{"compound": "zinc-blende aluminum phosphide", "space_group": "F-43m, No. 216", "method": "PBEsol", "rise of pressure for each kelvin at fixed volume and 300 K by PBEsol [MPa/K]": 0.77}
{"compound": "AgAlSiS4", "space_group": "Pc", "method": "HSE06", "calculated band gap [eV]": 3.90}
{"compound": "Li₂SbBr₄", "space_group": "I4/mmm, No. 139", "method": "r2SCAN+rVV10", "least plasma energy over polarisations [eV]": 0.16, "share of sunlight that a flat surface absorbs [%]": 42, "plasmonic quality −ε1/ε2 at 633 nm": 2.24, "reflectance at 633 nm [%]": 66}
{"compound": "ZnBeTe₂", "space_group": "Pmn2₁, No. 31", "method": "HSE06", "calculated band gap [eV]": 2.63}
{"compound": "Rb2TiO3", "space_group": "Cmcm", "method": "DD-r2SCANH with spin-orbit coupling", "excess of the least direct gap over the band gap by DD-r2SCANH [eV]": 0.10}
{"compound": "Pb₂SSe (110)", "space_group": "P4/mmm, No. 123", "system": "9.0 Å film", "method": "LDA", "remark": "doubtful: it includes the strain energy of another functional's geometry", "surface energy [J/m2]": 0.43}
{"compound": "SO₂ (sulfur dioxide)", "space_group": "Aea2, No. 41", "method": "HSE06", "calculated least direct gap [eV]": 4.87}
{"compound": "BaCu₂In", "space_group": "R-3m, No. 166", "system": "wavelength: 555, thickness: 10", "method": "PBEsol", "least plasma energy over polarisations [eV]": 2.65, "ratio of the second-greatest to the greatest of the three principal plasma energies": 1, "reflectance at 555 nm [%]": 54, "plasmonic quality −ε1/ε2 at 555 nm": 0.66, "lightness L*": 79, "redness a*": 1}
{"compound": "NiAs-type iron mononitride", "space_group": "P6₃/mmc, No. 194", "experiment": "volume = 7.29 Å³/atom (diffraction)", "method": "r2SCAN", "volume [Å³/atom]": 8.7}
{"compound": "KCu₄Ga₂", "space_group": "R-3m, No. 166", "method": "r2SCAN+rVV10", "energy of formation [eV/atom]": 0.00}
{"compound": "Sc4BiSb3", "space_group": "Pm-3m", "method": "PBEsol", "remark": "doubtful: the k-mesh, or the interpolation on it, may be too coarse", "mean linear thermal expansion coefficient at 300 K [10⁻⁶/K]": 11.29, "mean Grüneisen parameter at 300 K": 1.495}
{"compound": "LiMnF₃", "space_group": "R3c, No. 161", "method": "r2SCAN+U", "density [g/cm³]": 3.60}
{"compound": "LiBe₄AlN₄", "space_group": "C2/c, No. 15", "method": "r2SCAN", "net moment [μB/atom]": 0.00}
{"compound": "HfTi₂C₃", "space_group": "I4/mmm, No. 139", "method": "LDA", "volume [Å³/atom]": 10.5}
{"compound": "rock-salt CaTe", "space_group": "Fm-3m", "system": "at 1.5 GPa", "experiment": "CaTe (Fm-3m) at ambient pressure: volume = 31.93 Å³/atom (diffraction)", "method": "LDA", "volume [Å³/atom]": 29.3}
{"compound": "CaMg₂N₂ (calcium magnesium nitride)", "space_group": "P-3m1, No. 164", "method": "PBE", "hole mass (harmonic mean over directions) [m_e]": 0.476}